DFT results

| formula | space group | system | functional | remark | result | experiment |
|---|---|---|---|---|---|---|
| bcc barium | - | - | PBEsol | doubtful | lattice constant a 4.881 Å; mean distance to the nearest neighbour 4.227 Å | a = 5.03 Å (bcc) |
| BaSiP2 | I-42d | - | r²SCAN+rVV10 | - | density 3.87 g/cm³; cohesive energy 4.39 eV/atom | - |
| Be (beryllium) | P63/mmc, #194 | under 3 GPa | PBEsol | - | elastic constant C33 403.3 GPa; elastic constant C44 171.7 GPa; Poisson's ratio (Hill average) 0.063; longitudinal speed of sound in a polycrystal 13.48 km/s; transverse speed of sound in a polycrystal 9.205 km/s; elastic Debye temperature 1514 K | Be (P63/mmc) at ambient pressure: Poisson's ratio 0.05 (293 K), longitudinal speed of sound 13.15 km/s (polycrystal), transverse speed of sound 8880 m/s (293 K), Debye temperature 1390 K; Be (hcp, P63/mmc) at ambient pressure: C33 349 GPa (298 K), C44 154.9 GPa (single crystal, 298 K) |
| BeSnAs2 | R3m, #160 | (11-20) facet, 8.0-Å-thick slab | PBE | - | surface ionization energy 4.90 eV | - |
| Ca2ZnN2 | I4/mmm | at 8 GPa | PBE | - | lowest optical phonon at the zone centre (negative if imaginary) 160.3 cm⁻¹ | - |
| Tl2Pd5Se4S2 | C2/m, #12 | - | r2SCAN | - | volume 20.9 Å³/atom | - |
| Zn6Ge3Se5S7 | Cm, #8 | - | HSE06 | - | computed least direct gap 3.12 eV | - |
| cubic BAs | F-43m | +2% biaxial strain in the (001) plane | PBEsol | - | volume 14.1 Å³/atom | unstrained BAs (F-43m): volume 13.63 Å³/atom (diffraction) |
| NaCl-type cadmium selenide | - | - | revPBE+D3(BJ) | doubtful: it includes the strain energy of another functional's geometry | energy relative to the wurtzite structure -31.78 meV/atom | - |
| LiAl(CO3)2 | R-3, #148 | compare: mixture | RPBE | - | volume in RPBE 9.54 Å³ per atom; formation energy in RPBE -1.776 eV per atom | - |
| KCdInP2 | I-4m2, #119 | - | r2SCAN | - | volume 26.6 Å³/atom | - |
| sodium-doped ZnTe with a dopant concentration of 10^19.4 cm⁻³, grown at 300 °C and anion share 0.31 | - | - | r²SCAN | - | log10 of the holes per cm³ 16.32; log10 of the compensating charge per cm³ 16.97; supersaturation 0.478 eV | - |